First-principles data

Calculations on cubic actinium arsenide AcAs (Fm3̄m, #225) with r²SCAN+rVV10 yield a shear modulus of 42 GPa and a Young's modulus of 104 GPa. Calculations on tetragonal AlBCu₂Se₄ (I4̄, #82) with WC yield a hole mass (harmonic mean over directions) of 0.394 m_e. With r2SCAN meta-GGA, we obtain for orthorhombic As₂GeZr₃ (Immm, #71) an interband ε2 (3 eV) of 14 and an interband ε2 (5 eV) of 10. Calculations on tetragonal EuKNaO₅Ta (P4/nmm, #129) (at a temperature of 300 K) with r2SCAN meta-GGA yield a lattice thermal conductivity within one 100 nm grain (a) of 2.6 W/(m K), a lattice thermal conductivity within one 100 nm grain (b) of 2.6 W/(m K) and a lattice thermal conductivity within one 100 nm grain (c) of 1.6 W/(m K). With r²SCAN+U+rVV10, we obtain for monoclinic potassium titanium chloride K₃TiCl₆ (P2₁/c, #14) an electron mass (along c) of 6.6 m_e and an electron mass (along b) of 15 m_e. Calculations on the 121Sb Mössbauer spectrum of Rb2CaYbSb2 (P-4m2) with r²SCAN+rVV10 yield an isomer shift against InSb (Sb) of 1.35 mm/s, a quadrupole coupling (Sb) of -1.92 mm/s, a field gradient Vzz (Sb) of 4.38 ×10²¹ V/m² and a field gradient's asymmetry (Sb) of 0.05. Calculations on monoclinic Sr-Cu-In compound SrCu₂In₂ (C2/m, #12) with r2SCAN meta-GGA yield a volume of 22.6 Å³/atom. With r2SCAN meta-GGA, we obtain for Hf3ZrAs2P2 (P3m1) a permittivity at 633 nm (ε1) of 3.0 and a permittivity at 633 nm (ε2) of 16. With MACE-MPA-0 (machine-learned potential), we obtain for hexagonal cesium yttrium thallium sulfide CsY₂TlS₄ (P6̄m2, #187) a formation energy of -1.67 eV/atom. With r2SCAN meta-GGA, we obtain for Cs2SiH4F2 (C2/m) an electron effective mass of 0.73 m_e. Calculations on La6InSb2Te3 (C2/m) with r²SCAN+rVV10 yield an elastic constant (C44) of 59.9 GPa, an elastic constant (C55) of 24.4 GPa, an elastic constant (C66) of 19.2 GPa, an elastic constant (C15) of 18.3 GPa, an elastic constant (C25) of -10.0 GPa and an elastic constant (C35) of -7.7 GPa. With HSE06 hybrid DFT, we obtain for monoclinic KP₂ScSe₇ (C2, #5) a computed least direct gap of 2.24 eV and a computed band gap with spin-orbit coupling of 2.21 eV. With r2SCAN meta-GGA, we obtain for trigonal magnesium cadmium oxide MgCd₂O₃ (P3̄m1, #164) (at a temperature of 300 K) a frequency below which heat is carried (50%) of 77 cm-1 and a frequency below which heat is carried (90%) of 263 cm-1. Calculations on orthorhombic barium niobium oxide BaNb₂O₆ (Pmma, #51) (under biaxial strain of -1.2% in the (001) plane) with mTASK yield a computed band gap of 2.95 eV. Measurements on unstrained BaNb2O6 (C2221) find a band gap of 3.77 eV (powder, diffuse reflectance). With r²SCAN+rVV10, we obtain for RhPtBi4 (P21/c) a states at the Fermi level per eV per atom of its element (Rh 4d) of 0.45, a states at the Fermi level per eV per atom of its element (Pt 5d) of 0.17, a states at the Fermi level per eV per atom of its element (Bi 6s) of 0.030 and a states at the Fermi level per eV per atom of its element (Bi 6p) of 0.73. Calculations on hexagonal AuCN (P6mm, #183) (at a temperature of 300 K) with r²SCAN+rVV10 yield a lattice thermal conductivity of 19 W/(m K), an isotopically pure lattice thermal conductivity of 19 W/(m K), a lattice thermal conductivity in 100 nm grains of 14 W/(m K), a lattice thermal diffusivity of 10 mm²/s, an isochoric heat capacity of 1.91 MJ/(m³ K) and a heat capacity weighted anharmonic linewidth percent of frequency of 3.4. With DFT (PBEsol), we obtain for the (312) surface of Sc2Hf2TaSi3 (Cmcm) a surface energy of 1.81 J/m2. Calculations on rhombohedral C₂Hf₃Mo₂N₃ (R3m, #160) (at 5 GPa) with DFT (PBEsol) (remark: doubtful: this method may have relaxed the cell to another structure than the given one) yield a density of states within about 0.2 eV of the Fermi level of 0.454 states/eV per atom. With r2SCAN meta-GGA, we obtain for orthorhombic NaH₂PO₄·2H₂O (P2₁2₁2₁, #19) a bulk modulus of 27 GPa. With r2SCAN meta-GGA, we obtain for rhombohedral NaSTeY (R3m, #160) (lattice parameters set to YInSTe values) (remark: without LO-TO splitting) a highest zone-center phonon of 243 cm-1. Calculations on trigonal rubidium magnesium bismuth chloride RbMgBiCl₆ (P312, #149) with HSE06+BSE yield a binding energy of the lowest direct exciton of 1.315 eV, an energy of the lowest bright exciton of 3.783 eV and a refractive index at 589 nm with excitons of 1.956. With r²SCAN shifted to the HSE06 gap, we obtain for hexagonal GdInO₃ a refractive index at 589 nm (across c) of 2.02 and a refractive index at 589 nm (along c) of 2.03. With MACE-MPA-0 (machine-learned potential), we obtain for Pt8Cu2ZnHg (I4/mmm) a lowest optical phonon at the zone centre (negative if imaginary) of 46.83 cm⁻¹. With r²SCAN with spin–orbit coupling, we obtain for conduction-band electrons in monoclinic ZnH₄C₄O₄ (C2/c, #15) a Seebeck coefficient at 600 K (doping 1e+18 per cm³) of -798 μV/K, a Seebeck coefficient at 600 K (doping 1e+19 per cm³) of -600 μV/K, a Seebeck coefficient at 600 K (doping 1e+20 per cm³) of -401 μV/K and a Seebeck coefficient at 600 K (doping 1e+21 per cm³) of -205 μV/K.